Measurements on RbBF4 (Pnma) find a volume of 15.61 Å³/atom (diffraction). According to r²SCAN+rVV10, tetragonal rubidium fluoroborate (space group #141) has a volume per atom of 14.3 Å³/atom.